NbCo2Al [#123] by SevenNet-0 (machine-learned potential) -> K0 223 GPa
Zr2Rh2Sn [P4/mbm] by r2SCAN -> formation enthalpy -0.8 eV per atom
NiO [#166] by r2SCAN+U -> atomic volume 9 Å³/atom [expt.: NiO (Fm-3m): volume = 9.08 Å³/atom (diffraction)]
Li4SrSb2 [#166] by r2SCAN -> magnetization M 0.0 μB per atom